{"formula": "Sr₂TeSeV₄O₁₆", "sg": "C2/m", "case": "uniaxially strained by +1.5% along [100], zero transverse strain", "xc": "HSE06 hybrid DFT", "calculated bandgap [eV]": 2.47}
{"formula": "Tl3H2F", "sg": "Immm", "case": "at 1.5 GPa", "xc": "r2SCAN meta-GGA", "calculated bandgap [eV]": 0.00}
{"formula": "CrCo2", "sg": "Cmcm", "case": "-1% biaxial strain in the (001) plane", "xc": "r2SCAN+rVV10", "calculated bandgap [eV]": 0.00}
{"formula": "CaZrBi2", "sg": "R-3m", "case": "-2.4% uniaxial strain along [1-100]", "xc": "HSE06 hybrid DFT", "calculated bandgap [eV]": 0.00}
{"formula": "NiO", "sg": "I4/mmm", "case": "spins up-up-down", "measured": "NiO (rocksalt (cubic), Fm-3m): band gap 4.3 eV", "xc": "r2SCAN+rVV10", "calculated bandgap [eV]": 1.65}
{"formula": "demicheleite-(Cl) (BiSCl)", "sg": "Pnma", "measured": "band gap 1.89 eV (SbSI type)", "xc": "r2SCAN meta-GGA", "calculated bandgap [eV]": 2.27}
{"formula": "K₂LiMnP₂", "sg": "Ibam", "xc": "HSE06 hybrid DFT", "calculated bandgap [eV]": 0.00}
{"formula": "Sr₂InIO₆", "sg": "C2/m", "xc": "HSE06 hybrid DFT", "calculated bandgap [eV]": 1.92}
{"formula": "PrSbO₄", "sg": "P2₁/c", "xc": "HSE06 hybrid DFT", "remark": "4f levels left out", "calculated bandgap [eV]": 4.08}
{"formula": "Pr₄NdN₅", "sg": "I4", "xc": "HSE06 hybrid DFT", "remark": "4f levels left out", "calculated bandgap [eV]": 0.65}
{"formula": "K4STe", "sg": "R-3m", "case": "on the lattice of Rb4STe", "xc": "DFT (PBEsol)", "calculated bandgap [eV]": 1.74}
{"formula": "CaAgTeBr", "sg": "R3̄m", "xc": "r2SCAN+rVV10", "calculated bandgap [eV]": 2.20}
{"formula": "Li3Cr2TiSe6", "sg": "C2/m", "xc": "HSE06 hybrid DFT", "calculated bandgap [eV]": 1.46}
{"formula": "Mg₃Ni₅O₈", "sg": "R3̄m", "xc": "HSE06 hybrid DFT", "calculated bandgap [eV]": 4.64}
{"formula": "Mn₃Pd", "sg": "Imm2", "xc": "WC", "calculated bandgap [eV]": 0.00}
{"formula": "PdSbO₄", "sg": "Cmmm", "xc": "r2SCAN meta-GGA", "calculated bandgap [eV]": 0.00}
{"formula": "CdZnGe₂P₄", "sg": "I4̄", "xc": "GW (G₀W₀@r2SCAN)", "calculated bandgap [eV]": 1.88}
{"formula": "Be₂SiC₂", "sg": "P4₂/nmc", "xc": "HSE06 hybrid DFT", "calculated bandgap [eV]": 1.68}
{"formula": "CsLiGa₂H₈", "sg": "R3̄", "xc": "HSE06 hybrid DFT", "calculated bandgap [eV]": 6.14}
{"formula": "Hf2MnAl3", "sg": "P63/mmc", "xc": "r2SCAN meta-GGA", "calculated bandgap [eV]": 0.00}
{"formula": "CuGa₂AsSe₂", "sg": "I4̄m2", "xc": "SCAN+rVV10", "remark": "doubtful: the gap is so narrow that the bands may be crossed or inverted", "calculated bandgap [eV]": 0.05}
{"formula": "CuZnSb₂", "sg": "Amm2", "xc": "r2SCAN meta-GGA", "calculated bandgap [eV]": 0.00}
{"formula": "PbNiF₆", "sg": "Fm3̄m", "xc": "r2SCAN meta-GGA", "calculated bandgap [eV]": 0.91}
{"formula": "Hf₄AlC₂Se", "sg": "P6̄m2", "case": "(0001) biaxial strain, ε = -0.75%", "xc": "optB88-vdW", "calculated bandgap [eV]": 0.00}